First-principles data

crystal & space group & case & theory & remark & refraction index & Δn & experimental value \\
\hline
CsCl-type TlCl & - & - & B3LYP & of the electrons alone, at long wavelengths & 2.05 & 0.000 & refractive index 2.247 (at 589 nm) \\
B2 CsCl & - & on the r2SCAN+rVV10 structure & r²SCAN & of the electrons alone, at long wavelengths & 1.66 & 0.000 & refractive index 1.619 (extrapolated to infinite wavelength, coordination number 8) \\
CoAl2O4 & Fd-3m, cubic & - & HSE06, on the structure from r²SCAN+U, of the electrons alone, at long wavelengths & - & 1.816 & 0.000 & refractive index 1.74 (pigment, visible light) \\
Mg5PtV12O36 & P-1 & - & r²SCAN, of the electrons alone, at long wavelengths & - & 2.337 & 0.277 & - \\
chalcopyrite CdGeP2 & I-42d, tetragonal & - & revPBE+D3 & of the electrons alone, at long wavelengths & 3.44 & 0.0201 & refractive index 3.15 (chalcopyrite, at 10600 nm), size of the birefringence 0.0551 (at 850 nm, optically positive, prism) \\
Er-211 (BaEr2CuO5) & - & - & BLYP & of the electrons alone, at long wavelengths & 2.49 & 0.547 & - \\